Simulation summary

Crystal	Space group	System	measured	Theory	Remark	Result
SmCuPb	P63mc	-	-	HSE06	-	intrinsic thermopower at room temperature with a scattering rate proportional to the density of states 16 μV/K; intrinsic thermopower at 600 K with a scattering rate proportional to the density of states 44 μV/K; intrinsic thermopower at 900 K with a scattering rate proportional to the density of states 55 μV/K
Li2Ga2S3Se	C2	-	-	r2SCAN	-	mean electronic dielectric constant ε_∞ 4.769; direction-averaged n(0) 2.184
tetragonal AlSr2BaO	No. 123	-	-	r2SCAN+rVV10	-	magnetic moment per atom 0.00 μB/atom
V2FeSi	Ama2	-	-	r2SCAN	-	magnetic moment per atom 0.00 μB/atom
cubic perovskite strontium titanate	-	point defect Cr(Sr)	-	DD-RSH-CAM	further charges may be stable; The perfect crystal gains by a distortion that a defect or a carrier set off in another calculation, so it is probably unstable at 0 K, and these numbers are for the undistorted form	charge-state transition level (+3/+1) referenced to the VBM 0.92 eV; charge-state transition level (+3/+1) under the CBM 3.34 eV; charge-state transition level (+1/0) referenced to the VBM 3.21 eV; charge-state transition level (+1/0) under the CBM 1.05 eV
monoclinic Ca6Se5S	No. 12	-	-	r2SCAN+rVV10	-	elastic tensor component C11 104 GPa; elastic tensor component C12 27.3 GPa; elastic tensor component C13 34.7 GPa; elastic tensor component C22 104 GPa; elastic tensor component C23 34.7 GPa; elastic tensor component C33 96.2 GPa
hcp Cu	P63/mmc	-	Cu (Fm-3m): volume = 11.83 Å³/atom (diffraction)	MS2	-	volume 11.3 Å³/atom
hexagonal Sn3Rh6SrSb	No. 187	-	-	r2SCAN	-	average volume of strontium atoms by Bader partitioning 17.9 Å3; average volume of rhodium atoms by Bader partitioning 18.9 Å3; average volume of tin atoms by Bader partitioning 18.7 Å3; average volume of antimony atoms by Bader partitioning 15.7 Å3
monoclinic MoNb2O6	No. 12	-	-	r2SCAN+U	-	magnetization 0.24 T
monoclinic VU2Rb2Se6	No. 12	-	-	r2SCAN+rVV10	-	number of 4p electrons per rubidium atom in filled states 6.0; centre of gravity of the occupied Rb 4p states with respect to the Fermi energy -11.89 eV; number of 6d electrons per uranium atom in filled states 2.4; number of 5f electrons per uranium atom in filled states 2.9; centre of gravity of the occupied U 5f states with respect to the Fermi energy -1.02 eV; number of 3d electrons per vanadium atom in filled states 3.7
tetragonal InZr3Hf2	No. 123	-	-	PBEsol	-	lowest optical-branch frequency at the BZ center (negative for an imaginary mode) 54.43 cm⁻¹; e-ph resistivity at room temperature (I ∥ ab) 49.31 μΩ·cm; phonon-limited electrical resistivity ρ_c at room temperature 76.11 μΩ·cm; λ_e-ph 0.927; mean free path of electrons at room temperature 2.382 nm
MgIrGa2	Cmcm	-	-	r2SCAN	-	elastic tensor component C44 43.8 GPa; elastic tensor component C55 72.9 GPa; elastic tensor component C66 50.0 GPa
orthorhombic In3IrF	No. 65	-	-	r2SCAN+rVV10	-	imaginary part of the dielectric constant due to interband transitions at 0.5 eV 14; imaginary part of the dielectric constant due to interband transitions at 0.75 eV 2.8; imaginary part of the dielectric constant due to interband transitions at 1 eV 1.0; imaginary part of the dielectric constant due to interband transitions at 1.25 eV 0.49; imaginary part of the dielectric constant due to interband transitions at 1.5 eV 0.29; imaginary part of the dielectric constant due to interband transitions at 2 eV 0.90
triclinic RhTb6Br10	No. 2	-	-	r2SCAN+rVV10	-	elastic tensor component C44 14.1 GPa; elastic tensor component C55 12.3 GPa; elastic tensor component C66 12.4 GPa; elastic tensor component C14 1.2 GPa; elastic tensor component C15 0.7 GPa; elastic tensor component C16 -1.4 GPa
dolomite (calcium magnesium carbonate)	-	-	volume = 10.67 Å³/atom (diffraction)	r2SCAN	-	volume 10.6 Å³/atom
orthorhombic ZnPtPd	No. 65	-	-	r2SCAN	-	Drude plasma frequency 6.33 eV; v_F,rms 7.50 ×10⁵ m/s; interconnect figure of merit ρλ 9.89 ×10⁻¹⁶ Ω m²; lowest Drude plasma frequency 6.04 eV; Drude plasma energy (maximum over directions) 6.51 eV; ρ_0λ along the best axis 9.48 ×10⁻¹⁶ Ω m²
Mg3Si2	P43212	-	-	r2SCAN	-	CIE L* 84; a* coordinate in CIELAB color space -1; b* (CIELAB color) -1; chroma (C*_ab) 2
orthorhombic RhNiCoTa	No. 47	-	-	r2SCAN	-	unscreened Drude ħω_p 3.51 eV; smallest eigenvalue of the unscreened plasma frequency tensor 3.16 eV; energy of the lowest plasmon mode 16.39 eV; solar absorptance at zero transmittance 40 %; visible light transmittance of a 10 nm film 9 %; hyperbolic spectral bandwidth Δ(ħω) 0.00 eV
orthorhombic AlYSr2S5	No. 36	-	-	r2SCAN	-	b-axis hole effective mass 0.49 m0; hole eff. mass (a direction) 2.5 m0; hole effective mass along c 3.3 m0
Zr3Rh	Cmcm	-	-	r2SCAN	-	CIE L* 81; a* coordinate in CIELAB color space 0.00; b* (CIELAB color) 3; chroma (C*_ab) 3
monoclinic Ga2Pd4La3	No. 12	-	-	r2SCAN	-	elastic tensor component C46 3.0 GPa
orthorhombic PaCoLiO4	No. 74	-	-	r2SCAN+U	-	conduction-band density-of-states effective mass 15 m0; effective density of states in the conduction band at room temperature 1.5e+21 cm⁻³; spacing of the two lowest conduction bands in the spin channel of the CBM 0.00 eV; valence-band hole effective mass 3.1 m0; hole density-of-states effective mass 6.9 m0; effective density of states in the valence band at room temperature 4.5e+20 cm⁻³
orthorhombic Ti2CaO5	No. 59	-	-	DSH	-	calculated bandgap 6.46 eV
tetragonal Ni7TaP2	No. 139	-	-	r2SCAN	-	volume 11.9 Å³/atom
WFeCoSi	F-43m	on the lattice of NbFeCoSi	-	r2SCAN	-	lowest optical-branch frequency at the BZ center (negative for an imaginary mode) 185.8 cm⁻¹
orthorhombic BiY3As	No. 62	-	-	r2SCAN+rVV10	-	magnitude of e²qQ/h at the As site 51.7 MHz; position of the highest-frequency peak in the arsenic NQR spectrum 26.0 MHz
orthorhombic Rh4La3P4	No. 71	-	-	r2SCAN	-	elastic tensor component C44 69.6 GPa; elastic tensor component C55 65.8 GPa; elastic tensor component C66 81.3 GPa
monoclinic Y4Ba3Te8	No. 12	-	-	r2SCAN+rVV10	-	average volume of barium atoms by Bader partitioning 26.9 Å3; average volume of yttrium atoms by Bader partitioning 18.5 Å3; average volume of tellurium atoms by Bader partitioning 49.1 Å3
monoclinic ZnAgBa2N	No. 11	-	-	r2SCAN+rVV10	-	main component V_zz of the EFG tensor at Ag -11.0 ×10²¹ V/m²; Ag-site field-gradient asymmetry parameter 0.97; main component V_zz of the EFG tensor at Zn -14.2 ×10²¹ V/m²; Zn-site field-gradient asymmetry parameter 0.51; magnitude of e²qQ/h at the Zn site 41.8 MHz; position of the highest-frequency peak in the zinc NQR spectrum 12.0 MHz
monoclinic InPd4Ta	No. 12	-	-	r2SCAN	-	Drude plasma frequency 4.39 eV; v_F,rms 4.62 ×10⁵ m/s; interconnect figure of merit ρλ 13.1 ×10⁻¹⁶ Ω m²; lowest Drude plasma frequency 3.55 eV; Drude plasma energy (maximum over directions) 4.81 eV; ρ_0λ along the best axis 11.3 ×10⁻¹⁶ Ω m²
orthorhombic SnSCNF	No. 62	valence-band holes	-	HSE06+SOC	-	thermoelectric power (TEP) at room temperature with doping of 1e+18 per cubic centimetre 561 μV/K; thermoelectric power (TEP) at room temperature with doping of 1e+19 per cubic centimetre 366 μV/K; thermoelectric power (TEP) at room temperature with doping of 1e+20 per cubic centimetre 193 μV/K; thermoelectric power (TEP) at room temperature with doping of 1e+21 per cubic centimetre 69 μV/K
rhombohedral Rb3B6O10Br	No. 160	-	-	r2SCAN	-	magnitude of e²qQ/h at the Br site 7.71 MHz; position of the highest-frequency peak in the bromine NQR spectrum 3.86 MHz